1. lithium guanidinate (CH4LiN3) in P21/c, #14, 300 K: r²SCAN+rVV10 lattice thermal conductivity κL 3.6 W/m-K, phonon thermal conductivity of the isotopically pure crystal 3.6 W/m-K, lattice thermal conductivity at a crystallite size of 100 nm 3.0 W/m-K, constant-volume volumetric heat capacity ρc_v 2.19 MJ/(m³ K)
2. AgCuGa2O4 in P-6m2, #187, 600 K: r2SCAN κL,a 8.5 W/m-K, lattice thermal conductivity along [010] 8.5 W/m-K, κ_lat (c axis) 12 W/m-K
3. MgTiNi2Sb2 in I-42d, at 300 K: r2SCAN κL,a 11 W/m-K, lattice thermal conductivity along [010] 11 W/m-K, κ_lat (c axis) 10 W/m-K; vs expt.: MgTiNi2Sb2 (alloy, F-43m): thermal conductivity 5 W/(m K) (295 K, less the electrons' part, total conductivity less Wiedemann-Franz part), thermal conductivity 2.6 W/(m K) (300 K, less the electrons' part)
4. MnRh2Te2Se2 in C2/m, at 600 K: r2SCAN (remark: metallic, and in good metals electrons carry most of the heat; the lattice part leaves out scattering by electrons, so may be too high) κL,a 1.1 W/m-K, lattice thermal conductivity along [010] 2.3 W/m-K, κ_lat (c axis) 1.8 W/m-K